Calculations on MgGa3 (Pm-3m) with r²SCAN yield a mean atomic volume of 17.8 Å3/atom.

Calculations on tetragonal Al1 Ga2 Ge1 (P4/mmm) with OFR2 yield a mean atomic volume of 17.4 Å3/atom.

With HSE06, we obtain for orthorhombic Cu1 La1 S2 (Pmma) a mean atomic volume of 24.7 Å3/atom. Measurements on Cu1 La1 S2 (P21/c) find a volume of 20.86 Å³/atom (diffraction).

Calculations on ScPt2Ag (P4/mmm) with PBEsol yield a mean atomic volume of 16.4 Å3/atom.

Calculations on Pb2Si11C (Imm2) with PBEsol yield a mean atomic volume of 20.5 Å3/atom.

With r²SCAN+rVV10, we obtain for orthorhombic Au4 Rb3 (Cmcm) a mean atomic volume of 30.4 Å3/atom.

Calculations on orthorhombic Ga1 Pd2 Te1 (Pmmn) with r²SCAN yield a mean atomic volume of 19.0 Å3/atom.

Calculations on monoclinic Cl1 La3 O8 Si2 (C2/c) with r²SCAN yield a mean atomic volume of 14.9 Å3/atom. In experiments on it, the volume is 14.80 Å³/atom (diffraction).

Calculations on Zn2CoF6 (C2/c) with r²SCAN+U yield a mean atomic volume of 11.5 Å3/atom.

Calculations on ZrSn2S4Se2 (P3m1) with r²SCAN+D3(BJ) yield a mean atomic volume of 23.9 Å3/atom.

With r²SCAN, we obtain for tetragonal sodium lanthanum titanate (NaLaTi2O6) (P4/mmm) (at a pressure of 10 GPa) a mean atomic volume of 11.2 Å3/atom.

With r²SCAN, we obtain for orthorhombic Al1 Pd1 Sc1 (Pnma) a mean atomic volume of 17.6 Å3/atom.